{"compound": "hexagonal PbIr4Te3", "space_group": "P6_3/mmc, hexagonal", "method": "DFT-r2SCAN", "mean atomic volume [Å³ per atom]": 20.4}
{"compound": "beta-K2SO4-type barium orthosilicate", "method": "r²SCAN0", "mean atomic volume [Å³ per atom]": 15.8, "experiment": "volume = 15.84 Å³/atom (diffraction)"}
{"compound": "hexagonal AgVS2", "space_group": "P6_3/mmc, hexagonal", "method": "r²SCAN+rVV10", "mean atomic volume [Å³ per atom]": 17.2}
{"compound": "9R-barium ruthenate", "system": "uniaxial [1-100] strain of +0.75%", "method": "DFT-r2SCAN", "mean atomic volume [Å³ per atom]": 13.8, "experiment": "unstrained BaRuO3 (R-3m): volume = 13.78 Å³/atom (diffraction)"}
{"compound": "beta-hafnium nitride iodide", "method": "optB86b-vdW", "mean atomic volume [Å³ per atom]": 20.6}
{"compound": "magnesite (MgCO3)", "space_group": "R-3c", "method": "DFT-r2SCAN", "mean atomic volume [Å³ per atom]": 9.3, "experiment": "volume = 9.32 Å³/atom (diffraction)"}
{"compound": "monoclinic ScInCrF6", "space_group": "C2, monoclinic", "method": "r²SCAN+U", "mean atomic volume [Å³ per atom]": 17.7}
{"compound": "MgO", "space_group": "P42/mnm", "system": "-1.5% uniaxial strain along [110]", "method": "BLYP+D3", "mean atomic volume [Å³ per atom]": 12.8, "experiment": "unstrained MgO (Fm-3m): volume = 9.44 Å³/atom (diffraction)"}
{"compound": "rhombohedral Li6PaO6", "space_group": "R-3m, rhombohedral", "method": "DFT-r2SCAN", "mean atomic volume [Å³ per atom]": 11.7}
{"compound": "monoclinic Ca3Cu3(PO4)4", "space_group": "P2_1/c, monoclinic", "method": "DFT-r2SCAN", "mean atomic volume [Å³ per atom]": 12.2, "experiment": "volume = 12.26 Å³/atom (diffraction)"}
{"compound": "triclinic WSi12As6", "space_group": "P-1, triclinic", "method": "DFT-r2SCAN", "mean atomic volume [Å³ per atom]": 21.7}
{"compound": "antiperovskite Ca3SnO", "method": "GAM", "mean atomic volume [Å³ per atom]": 23.6, "experiment": "volume = 22.59 Å³/atom (diffraction)"}
{"compound": "cubic Zr4NiRu3", "space_group": "Im-3m, cubic", "method": "DFT-r2SCAN", "mean atomic volume [Å³ per atom]": 17.1}
{"compound": "monoclinic Sr4SiSe2", "space_group": "C2/m, monoclinic", "method": "DFT-r2SCAN", "mean atomic volume [Å³ per atom]": 32.6}
{"compound": "orthorhombic ScPdAs", "space_group": "Pnma, orthorhombic", "method": "DFT-r2SCAN", "mean atomic volume [Å³ per atom]": 17.1}
{"compound": "ilmenite magnesium metastannate", "method": "DFT-r2SCAN", "mean atomic volume [Å³ per atom]": 11.3}
{"compound": "rhombohedral Pd3TeSe5", "space_group": "R3, rhombohedral", "method": "SOGGA", "mean atomic volume [Å³ per atom]": 19.6}
{"compound": "monoclinic Nb6C2ON3", "space_group": "Cm, monoclinic", "method": "DFT-r2SCAN", "mean atomic volume [Å³ per atom]": 11.7}
{"compound": "tetragonal Eu2HI2F", "space_group": "P-4m2, tetragonal", "method": "r²SCAN+rVV10", "mean atomic volume [Å³ per atom]": 25.2}
{"compound": "tetragonal ordered Cd0.4Zn0.6S0.8Se0.2", "space_group": "I-4m2, tetragonal", "method": "PBE0+SOC", "mean atomic volume [Å³ per atom]": 22.6}
{"compound": "1T-vanadium diselenide", "method": "DFT-r2SCAN", "mean atomic volume [Å³ per atom]": 21.6}
{"compound": "hexagonal EuCuBi", "space_group": "P6_3/mmc, hexagonal", "method": "SevenNet-0 (machine-learned potential)", "mean atomic volume [Å³ per atom]": 26.5}
{"compound": "monoclinic titanium(IV) chloride", "space_group": "P2_1/c, monoclinic", "method": "r²SCAN+rVV10", "mean atomic volume [Å³ per atom]": 28.7, "experiment": "volume = 29.62 Å³/atom (150 K, diffraction)"}
{"compound": "RuPtGa2", "space_group": "P4/mmm", "method": "DFT-r2SCAN", "mean atomic volume [Å³ per atom]": 14.0}